Compound, Space group, Case, Functional, Remark, Result, observed
CsB₂F₇, "P1, #1", -, DD-RSH-CAM with spin-orbit coupling, -, theoretical energy by which the lowest direct gap exceeds the band gap with the DD-RSH-CAM functional 0.00 eV, -
Ti3AlGe, Pm-3m, -, PET-OMAD-S (machine-learned potential), -, lowest Γ-point phonon frequency excluding acoustic modes (imaginary reported as negative) -106.6 cm⁻¹, -
Sn2OF2, C2/m, -0.8% biaxial strain in the (100) plane, rev-vdW-DF2, doubtful: the cell may not be fully relaxed, volume per atom 18.5 A^3/atom, unstrained Sn2OF2 (C2/m): volume = 18.87 Å³/atom (diffraction)
LiGa₃(111) surface, "Pm-3m, #221", 9.3 Å thin film, DFT-PBEsol, doubtful, density of electronic states g(E) within roughly 0.2 eV on either side of the Fermi level 0.354 states/eV per atom, -